First-principles data

Crystal	Symmetry	Case	experimental value	Theory	Atomic volume [A^3/atom]
Te17Se12	P1, No. 1	-	-	r²SCAN+rVV10	34.8
BePbSn2Te4	P2/m, No. 10	-	-	PET-OMAD-S (machine-learned potential)	28.3
Zr3S2Se4	P-3m1	+2% biaxial strain in the (0001) plane	-	rVV10+SOC	25.8
Fr3VCl6·4H2O	Immm	-	-	r²SCAN+U	21.4
BeCdO2	Pmn2_1, No. 31	-	-	PBEsol	10.2
Pt3Ni4Si	P4/mmm, No. 123	under an applied pressure of 9 GPa	-	PET-OMat-S (machine-learned potential)	12.2
La2MnRh3P4	P-4m2, No. 115	-	-	r²SCAN	17.3
Ga3NAs2	P3m1, No. 156	(10-10)-plane biaxial strain: +2.4%	-	HSE06	19.4
MoCo2Ti	I4/mmm, No. 139	under an applied pressure of 5 GPa	-	PBEsol	12.2
Zr2In	C2/m, No. 12	-	-	r²SCAN	22.7
Ta2Pd3RhAl2	I4mm, No. 107	-	-	SCAN+rVV10	14.5
ordered Mg3PdAl0.5Ga0.5	Pmm2, No. 25	-	-	PET-MAD-S 1.6 (machine-learned potential)	19.0
LiAgCu4Ga2S8	Amm2, No. 38	-	-	r²SCAN	18.9
Cu4Cd2Ge2SeSTe6	Cm	+3% biaxial strain in the (001) plane	-	HSE06	27.9
Ca2Al2Te5	P-3m1	+0.8% biaxial strain in the (0001) plane	-	rev-vdW-DF2	33.2
LaBiSbO6	Cmc2_1, No. 36	-	-	r²SCAN+rVV10	13.7
quadruple perovskite SrCu3Sn4O12	-	-	-	r²SCAN+U	11.4
Ti2Zn3In3	Pmmm, No. 47	-	-	r²SCAN	17.5
RbLiCuAs	P2_1/m, No. 11	(001)-plane biaxial strain: +2%	-	r²SCAN	26.0
Mg5Fe3H20	I-4, No. 82	-	-	PBEsol	6.9
La6CoSn2	Amm2	-	-	r²SCAN	31.4
Tl2EuCl8	P2/c	-	-	r²SCAN+rVV10	27.0
Pd5In	P-62m, No. 189	-	-	PBEsol	15.3
Zr2Cu	I4/mcm	-	Zr2Cu (I4/mmm): volume = 19.33 Å³/atom (diffraction)	r²SCAN	19.0